At the DFT (r2SCAN) level, Br6 Cs2 Cu2 K1 [No. 12] shows a mean-field transition temperature T_MF of 67 K, a T_CW of 67 K and a magnon bandwidth W of 140 meV.
According to DFT (r2SCAN), Ba1 Fe2 Ga9 [No. 191] (remark: With all its spins parallel, the crystal lies 96 meV per spin above this order in r2SCAN, which is far more than in the model. So its spins don't follow the model, and none of these values can be relied on) has a mean-field transition temperature T_MF of 330 K.
According to DFT (r2SCAN), Al8 Cr4 Y1 [No. 139] has a mean-field transition temperature T_MF of 2820 K, a T_CW of -1570 K and a magnon bandwidth W of 603 meV.
According to DFT (r2SCAN), Na3FeO3 [Cc] has a mean-field transition temperature T_MF of 680 K, a T_CW of -665 K and a magnon bandwidth W of 74 meV.
At the DFT (r2SCAN) level, Ba1 Ca1 Mn1 Se3 [No. 63] shows a mean-field transition temperature T_MF of 172 K, a T_CW of -237 K, a magnon bandwidth W of 21 meV, a maximum magnon velocity of 14 km s⁻¹ and a magnon velocity (minimum) of 1.1 km s⁻¹.
At the DFT (r2SCAN) level, Co2 Pd1 Ti2 [No. 127] shows a mean-field transition temperature T_MF of 573 K and a T_CW of 485 K.
At the r²SCAN+rVV10 level, Cl12 Os1 Te2 [No. 2] shows a mean-field transition temperature T_MF of 9.3 K, a T_CW of 1.1 K, a magnon bandwidth W of 3.7 meV and a maximum magnon velocity of 1.7 km s⁻¹.
According to DFT (r2SCAN), Fe2 O13 Ru2 Sr8 [No. 12] has a mean-field transition temperature T_MF of 783 K, a T_CW of -709 K, a magnon bandwidth W of 143 meV and a maximum magnon velocity of 52 km s⁻¹.
According to r²SCAN+U+rVV10, F4 Fe1 Ge1 [No. 15] has a mean-field transition temperature T_MF of 23 K, a T_CW of 16 K, a magnon bandwidth W of 5.7 meV and a maximum magnon velocity of 0.58 km s⁻¹.
At the DFT (r2SCAN) level, Ir1 O6 Sr2 Zr1 [No. 87] shows a mean-field transition temperature T_MF of 334 K, a T_CW of 334 K and a magnon bandwidth W of 263 meV.
According to DFT (r2SCAN), Fe1 Ni1 Ta4 [No. 124] has a mean-field transition temperature T_MF of 568 K, a T_CW of 568 K and a magnon bandwidth W of 314 meV.
At the DFT (r2SCAN) level, Ag1 Al3 Sc12 [No. 123] shows a mean-field transition temperature T_MF of 349 K, a T_CW of 337 K and a magnon bandwidth W of 660 meV.
According to DFT (r2SCAN), Co2 La5 Ni1 [No. 140] has a mean-field transition temperature T_MF of 896 K and a T_CW of 549 K.
According to DFT (r2SCAN), pyrite-type iridium oxide has a mean-field transition temperature T_MF of 183 K, a T_CW of 183 K and a magnon bandwidth W of 277 meV.
Experiment gives NiTa2O6 (P42/mnm) a Curie-Weiss temperature of -32 K (from the magnetic susceptibility, on a powder). At the r²SCAN+U level, NiTa2O6 (nickel tantalate) [No. 136] shows a mean-field transition temperature T_MF of 15 K and a T_CW of -14 K.
According to r²SCAN+U+rVV10, Rb2NaCrCl6 [Fm-3m] has a mean-field transition temperature T_MF of 2.9 K, a T_CW of -8.7 K, a magnon bandwidth W of 0.99 meV and a maximum magnon velocity of 0.76 km s⁻¹.
According to DFT (r2SCAN), Ag2 F8 Ta1 [No. 12] has a mean-field transition temperature T_MF of 220 K and a T_CW of 219 K.
According to DFT (r2SCAN), Br6 Cu2 Na1 Rb2 [No. 12] has a mean-field transition temperature T_MF of 79 K, a T_CW of 79 K and a magnon bandwidth W of 167 meV.
At the r²SCAN+rVV10 level, Mn1 Rb2 S3 [No. 64] shows a mean-field transition temperature T_MF of 1310 K, a T_CW of 1310 K and a magnon bandwidth W of 451 meV.
At the r²SCAN+U level, Al1 F5 Ni1 [No. 71] shows a mean-field transition temperature T_MF of 14 K, a T_CW of -15 K, a magnon bandwidth W of 3.8 meV and a maximum magnon velocity of 2.0 km s⁻¹.
According to r²SCAN+U, MnIn(BF4)2 [P-3m1] has a mean-field transition temperature T_MF of 289 K and a T_CW of 264 K.
At the r²SCAN+rVV10 level, Be1 Cr1 Cs1 Se3 [No. 63] shows a mean-field transition temperature T_MF of 132 K, a magnon bandwidth W of 42 meV and a magnon velocity (minimum) of 2.1 km s⁻¹.
Measurements on SrCrF5 (phase not stated) find a Curie-Weiss temperature of -18 K (magnetic susceptibility). According to r²SCAN+U, SrCrF5 [P21/c] has a mean-field transition temperature T_MF of 4.1 K and a T_CW of -3.3 K.
According to DFT (r2SCAN), Ba4 Ni1 O12 Os2 [No. 166] has a mean-field transition temperature T_MF of 331 K, a T_CW of 164 K and a magnon bandwidth W of 328 meV.
According to DFT (r2SCAN), ZrCoAu [Cmcm] has a mean-field transition temperature T_MF of 712 K and a T_CW of 712 K.
According to DFT (r2SCAN), Al3 Fe1 Sc3 Si2 [No. 189] has a mean-field transition temperature T_MF of 528 K, a T_CW of -562 K, a magnon bandwidth W of 157 meV and a maximum magnon velocity of 93 km s⁻¹.
Measurements on Cr2O5 (phase not stated) find a Curie-Weiss temperature of -140 K. According to DFT (r2SCAN), Cr2O5 (dichromium pentoxide) [No. 2] has a mean-field transition temperature T_MF of 265 K, a T_CW of -102 K, a magnon bandwidth W of 201 meV, a maximum magnon velocity of 39 km s⁻¹ and a magnon velocity (minimum) of 11 km s⁻¹.
According to DFT (r2SCAN), Li5 O5 Re1 [No. 12] (remark: With all its spins parallel, the crystal lies 49 meV per spin above this order in r2SCAN, which is far less than in the model. So its spins don't follow the model, and none of these values can be relied on) has a mean-field transition temperature T_MF of 818 K, a T_CW of -695 K, a magnon bandwidth W of 299 meV and a maximum magnon velocity of 170 km s⁻¹.
According to DFT (r2SCAN), Cl6 Cu2 K2 Rb1 [No. 12] has a mean-field transition temperature T_MF of 60 K, a T_CW of 60 K and a magnon bandwidth W of 128 meV.